compound	volume of the conventional unit cell (measured) [Å³]
Sr2SnS4 (Ama2, 28 atoms per cell, diffraction)	745
SrOs4Sb12 (Im-3, 34 atoms per cell, powder, X-ray diffraction)	812
Ce2Co7B3 (P6/mmm, Z = 2, diffraction)	285
Fe3Al2(SiO4)3 (almandine garnet, Ia-3d, Z = 8, synthetic, Fe3+-free)	1530
CsTb2Ag3Se5 (Cmcm, 44 atoms per cell, 153 K, X-ray diffraction)	1150
ScAlZn4O7 ((1,4)-type, P63/mmc, Z = 2)	296
LuMnO3 (hexagonal, LuMnO3 type, P63cm, 30 atoms per cell, prepared at 1400 °C, air-quenched)	358
GdScO3 (Pnma, 20 atoms per cell, diffraction)	250
HfRh3 (Cu3Au type, Pm-3m, 4 atoms per cell)	60
ZrSiRu (P-62m, 9 atoms per cell, diffraction)	142
LiSn (I41/amd, 24 atoms per cell, experimental cell quoted from ICSD 107516)	491
H4CSN2O2 (P-1, Z = 4, 295 K, diffraction)	403